In11Sb3O24 (space group P1, triclinic) / r2SCAN / bulk over shear modulus 2.55 / longitudinal sound speed 6.08 km/s / transverse sound speed 3.09 km/s / mean sound speed 3.46 km/s / Debye temperature 447 K / minimum lattice thermal conductivity 1.3 W/(m K)
WMoSe3Te (space group P3m1, trigonal) / vdW-DF2 / calculated band gap 0.67 eV
NiGe(001)/Mg(0001) junction / r²SCAN+rVV10 / work of separation 2.17 J/m² / shortest distance across 2.63 Å / contact potential 0.854 eV
alpha-nitrate of potash / r2SCAN / gap slope with pressure -34.2 meV/GPa / calculated gap slope with log volume 0.63 eV / calculated least direct gap slope with log volume 0.60 eV / hydrostatic bulk modulus 18.6 GPa
NiPSe3 (nickel phosphorus triselenide) (space group C2/m, monoclinic), (001) plane strained biaxially by +1.2% / optB86b-vdW (remark: not the ground state) / density of states within about 0.2 eV of the Fermi level 0.604 states/eV per atom / spin polarisation near the Fermi level 6.63 % / largest spin moment on one atom 0.949 μB
CuCdPdO4 (space group Imma, orthorhombic) / r2SCAN / nearest neighbours (Cu–O) 1.97 Å / nearest neighbours (Pd–O) 2.01 Å / nearest neighbours (Cd–O) 2.17 Å
Sc4GaS3 (space group R-3m, rhombohedral), spin-orbit: if heavy / r²SCAN with the coupling to phonons / Sommerfeld coefficient γ in r2SCAN, with any correction for spin-orbit coupling 14.02 mJ/(mol K²)
Ta2AlC MAX phase (space group P63/mmc) / r2SCAN / colour CIELAB (L*) 72 / colour CIELAB (a*) 3 / colour CIELAB (b*) 4 / colour CIELAB (C*) 5
Ag(110)/Mg3P2(110) junction, fit 2 / r²SCAN+rVV10 / shortest distance across 2.46 Å / interface dipole 0.218 eV
BaAlO(BO3) (space group P-6, hexagonal) / r²SCAN+rVV10 / volume 12.3 Å³ per atom
6H-carborundum, at T = 300 K / r2SCAN / lattice thermal conductivity (a) 420 W/(m K) / lattice thermal conductivity (b) 420 W/(m K) / lattice thermal conductivity (c) 270 W/(m K) [lab value: thermal conductivity = 4.9 W/(cm K) (6H, single crystal, in the basal plane, 300 K, n-type, N impurity 1e17 per cm3, longitudinal heat flow), thermal conductivity = 273 W/(m K) (6H, single crystal, along c, 300 K, semi-insulating)]
wurtzite GaN (space group P63mc), Zn on Ga's site next to a vacancy of Ga / HSE06 (remark: Zn_Ga–v_Ga(+1) can rearrange into a lower defect; the host may rearrange around Zn_Ga–v_Ga(+1); Zn_Ga–v_Ga can rearrange into a lower defect) / net spin moment (charge +1) 1 μB
Ca2Si5N8 (space group Cc) / r2SCAN / rms displacement at 298 K (N, a) 0.071 Å / rms displacement at 298 K (N, b) 0.071 Å / rms displacement at 298 K (N, c) 0.072 Å
CuAu5In2 (space group Pbam, orthorhombic) / r2SCAN / energy of formation -0.11 eV per atom
Sn5GeSi4 (space group Imm2) / PET-MAD-S 1.6 (machine-learned potential) / shear modulus (Hill average) 30.62 GPa / Young's modulus (Hill average) 77.84 GPa / Poisson's ratio (Hill average) 0.271 / Vickers hardness (empirical estimate) 4.624 GPa / longitudinal speed of sound in a polycrystal 4.555 km/s / transverse speed of sound in a polycrystal 2.554 km/s
Li2SrCaBi2 (space group P-3m1, trigonal) / r²SCAN+rVV10 / energy above hull 12 meV/atom / cohesive energy 3.06 eV/atom / density 5.69 g/cm³ / formation energy with spin-orbit coupling -0.952 eV/atom
AlSc2InN4 (space group P2/m, monoclinic) / PBEsol / density 5.489 g/cm³ / mean distance to the nearest neighbour 2.178 Å / lattice constant a 5.351 Å / lattice constant b 3.158 Å / lattice constant c 5.469 Å / β of the conventional cell 109.6 °
Sc2Mg3Ag3 (space group R3m, rhombohedral) / r2SCAN / absorption of a small sphere in water (400 to 700 nm) 27 μm²/μm³ / absorption of a small sphere in water (700 to 1350 nm) 6.7 μm²/μm³
K2TlTaTe4 (space group I-4, tetragonal) / HSE06 / calculated band gap 1.65 eV
Sr2Zn3Al (space group P-6m2, hexagonal) / MACE-MPA-0 (machine-learned potential) / shear modulus (Hill average) 19.88 GPa / Young's modulus (Hill average) 50.01 GPa / elastic constant C11 74.56 GPa / elastic constant C12 27.02 GPa / elastic constant C13 26.09 GPa / elastic constant C33 32.33 GPa
CaYZn2 (space group P4/mmm, tetragonal) / r2SCAN / volume 23.2 Å³ per atom
Mg2GeSiN4 (space group Pmn2_1, orthorhombic) / r2SCAN / electrons per atom (filled shells, Ge 4s) 1.0 / band centre from the valence band top (filled shells, Ge 4s) -10.36 eV / electrons per atom (filled shells, Ge 4p) 1.3 / band centre from the valence band top (filled shells, Ge 4p) -4.30 eV / electrons per atom (filled shells, Si 3p) 1.1 / band centre from the valence band top (filled shells, Si 3p) -4.34 eV
KCrP2O5S2 (space group C2, monoclinic) / r2SCAN / electron mass (at 2° from [10−1]) 0.62 m_e / electron mass (along b) 7.3 m_e / electron mass (at 9° from [101]) 24 m_e
Al0.5Sc0.5B2 (space group P6/mmm, hexagonal), randomly mixed alloy / r2SCAN / mixing energy 1.8 meV/atom / interaction parameter 0.021 eV per shared site / density 3.45 g/cm³ / volume above Vegard's law 0.1 %
Ti4NbC4 (space group I4/m, tetragonal) / MACE-MPA-0 (machine-learned potential) / lowest optical phonon at the zone centre (negative if imaginary) 166.5 cm⁻¹
Y2IrSi (space group Amm2, orthorhombic), +2% [001] uniaxial strain, lateral dimensions fixed / PBEsol (remark: without LO-TO splitting) / top optical phonon 323 cm⁻¹
Pt14AgSb (space group Cmmm, orthorhombic) / r2SCAN / unscreened plasma energy of free electrons 6.55 eV / least unscreened plasma energy over polarisations 5.99 eV / plasmonic quality −ε1/ε2 at 633 nm 1.0 / sunlight absorbed by an opaque piece 23 % / daylight through a 10 nm film 23 % / width of hyperbolic range 0.00 eV
CaLa2In3 (space group P-3m1) / r2SCAN / elastic constant (C11) 90.5 GPa / elastic constant (C12) 30.4 GPa / elastic constant (C13) 20.2 GPa / elastic constant (C33) 99.0 GPa / elastic constant (C44) 20.3 GPa / elastic constant (C14) 14.3 GPa
Ti3CrC4 (space group R-3m, rhombohedral), Mo_Ti defect (site 2 of 2), 1 of 12 replaced / PBEsol / lattice constant a 2.994 Å / lattice constant c 29.11 Å / mean distance from the doped site to its 6 nearest neighbours 2.133 Å / change in volume per atom 0.149 %
Bi2O2(TeO3) (space group Aem2) / r2SCAN / calculated band gap 2.72 eV [lab value: band gap = 3.21 eV]
CdGa2SnAs4 (102) surface (space group I-42m, tetragonal) / r²SCAN+rVV10 / surface energy 0.74 J/m²
CsNaTlBi (space group R3m, rhombohedral) / MGGAC / mean electron mass 0.32 electron masses